Calculated properties

orthorhombic MnPd$_{2}$Cu$_{5}$ (Pbam) by r2SCAN meta-GGA -> intraband plasma frequency 4.89 eV, root-mean-square Fermi velocity 6.74 ×10⁵ m/s, interconnect figure of merit ρλ 15.0 ×10⁻¹⁶ Ω m², min. plasma freq. 4.64 eV, ħω_p (max) 5.15 eV, ρλ product along the best axis 13.6 ×10⁻¹⁶ Ω m²
cubic YNiPdSn (F$\bar{4}$3m) by r2SCAN meta-GGA -> V/N 18.1 A^3/atom
MgHf3N4 (Pm-3m), +3.6% shear strain between [001] and [110] by PET-OMAD-S (machine-learned potential) -> wavenumber of the lowest-lying optical phonon at the Brillouin zone centre (negative if imaginary) 142.0 cm-1
Co8Cu (I4/mmm) by r2SCAN meta-GGA -> compression modulus 204 GPa
monoclinic vanadium triiodide (C2/c) by r²SCAN+U+rVV10 -> mean Bader charge on vanadium atoms 1.42 e, mean Bader charge on iodine atoms -0.47 e
cubic antiperovskite Ca3GeO (Pm-3m), electrons by r²SCAN+SOC (remark: The undoped crystal's own electrons and holes change the coefficient by 10 μV/K or more up to 10¹⁹ per cm³ at 600 K and up to 10¹⁹ at 900 K, and the second set's often at heavier doping and lower temperature too. Those values, of which some even have their sign reversed, hang on the gap, and on giving electrons and holes the same relaxation time. r2SCAN usually makes a gap too narrow. HSE06 gives these bands a gap of 0.44 eV) -> Seebeck coefficient α for a doping density of 1e+18/cm³ at 300 K -317 μV/K, Seebeck coefficient α for a doping density of 1e+19/cm³ at 300 K -150 μV/K, Seebeck coefficient α for a doping density of 1e+20/cm³ at 300 K -55 μV/K
monoclinic ordered Na$_{0.5}$Li$_{0.5}$YTe$_{2}$ (P2/m) by r²SCAN+rVV10 -> enthalpy of formation -1.55 eV/atom
GeSi3 (P-4m2), holes by HSE06+SOC -> Seebeck coefficient α for a doping density of 1e+18/cm³ at 300 K 454 μV/K, Seebeck coefficient α for a doping density of 1e+19/cm³ at 300 K 266 μV/K, Seebeck coefficient α for a doping density of 1e+20/cm³ at 300 K 120 μV/K, Seebeck coefficient α for a doping density of 1e+21/cm³ at 300 K 32 μV/K
monoclinic Ca$_{2}$CrSbO$_{6}$ (P2$_{1}$/m), at T = 300 K by r²SCAN+U -> phonon thermal conductivity (κ$_{ph}$) 7.0 W m⁻¹ K⁻¹, monoisotopic lattice thermal conductivity 7.0 W m⁻¹ K⁻¹, lattice thermal conductivity at a grain size of 100 nm 4.8 W m⁻¹ K⁻¹, thermal diffusivity due to phonons 2.5 mm²/s, C$_{V}$ 2.77 MJ/(m³ K), anharmonic linewidth/frequency (heat-capacity-weighted, %) 1.6
molybdenum monoboride, (100)-cut slab, ca. 8 Å thick by HSE06 hybrid DFT -> vacuum work function 4.36 eV
tetragonal HfNi$_{4}$Zn$_{8}$ (I4/mmm) by r2SCAN meta-GGA -> unsigned quadrupole coupling constant (QCC) of Ni 7.28 MHz, position of the highest-frequency peak in the nickel NQR spectrum 3.72 MHz
rocksalt titanium carbide by HSE06 hybrid DFT -> theoretical energy band gap 0.00 eV
1T-PdSe2 (P-3m1) by r2SCAN meta-GGA -> average DOS within approximately ±0.2 eV of the Fermi level 0.372 states/eV per atom, mean carrier speed at the Fermi energy 4.973 10⁵ m/s
hexagonal Zr$_{6}$MnAu$_{2}$ (P$\bar{6}$2m) by r2SCAN meta-GGA -> net magnetization 0.020 T, spin polarization of the density of states at the Fermi level 5 %
orthorhombic La$_{4}$CoIr (Cmmm) by r2SCAN meta-GGA -> average volume of lanthanum atoms by Bader partitioning 31.2 Å³, average volume of cobalt atoms by Bader partitioning 30.5 Å³, average volume of iridium atoms by Bader partitioning 38.0 Å³
Ca3Al3NbSi2O14 (P321), B on Si's site, in the growth that favours it most by r²SCAN with HSE06 band edges -> midgap formation energy 0.58 eV
tetragonal Mn$_{2}$Ti$_{2}$O$_{5}$Br$_{2}$ (I4/mmm) by r²SCAN+U+rVV10 -> magnetic moment per atom 0.00 Bohr magnetons per atom
hexagonal Mg$_{2}$Ga (P$\bar{6}$2c) by r2SCAN meta-GGA -> V/N 19.7 A^3/atom [expt.: volume = 20.15 Å³/atom (diffraction)]
junction between ZnS$_{0.4375}$Se$_{0.3125}$Te$_{0.25}$ and ZnSe (substrate: ZnSe(001)) by HSE06+SOC -> electron barrier from ZnS$_{0.4375}$Se$_{0.3125}$Te$_{0.25}$ into ZnSe -0.090 eV, hole barrier from ZnS$_{0.4375}$Se$_{0.3125}$Te$_{0.25}$ into ZnSe 0.238 eV, theoretical bandgap of ZnS$_{0.4375}$Se$_{0.3125}$Te$_{0.25}$ 2.176 eV, theoretical bandgap of ZnSe 2.323 eV
2H-WTe2 (P63/mmc) by r²SCAN and r²SCAN+rVV10 -> highest infrared-active longitudinal optical mode frequency 246 cm-1
IrRu4Ag (P3m1) by MACE-MPA-0 (machine-learned potential) -> wavenumber of the lowest-lying optical phonon at the Brillouin zone centre (negative if imaginary) 53.31 cm-1
BiInTe (Pnma) by HSE06+SOC -> S$_{c}$ (undoped, 300 K) -475 μV/K, S$_{c}$ (undoped, 600 K) -191 μV/K, S$_{c}$ (undoped, 900 K) -142 μV/K
CoRuSi (Pnma) by r2SCAN meta-GGA -> compression modulus 232 GPa
monoclinic boron carbide (Cm), p-type conduction by r²SCAN+SOC -> peak relaxation-time-normalized power factor at 300 K 13 ×10¹⁰ W/(m K² s), peak relaxation-time-normalized power factor at 600 K 39 ×10¹⁰ W/(m K² s), peak relaxation-time-normalized power factor at 900 K 68 ×10¹⁰ W/(m K² s)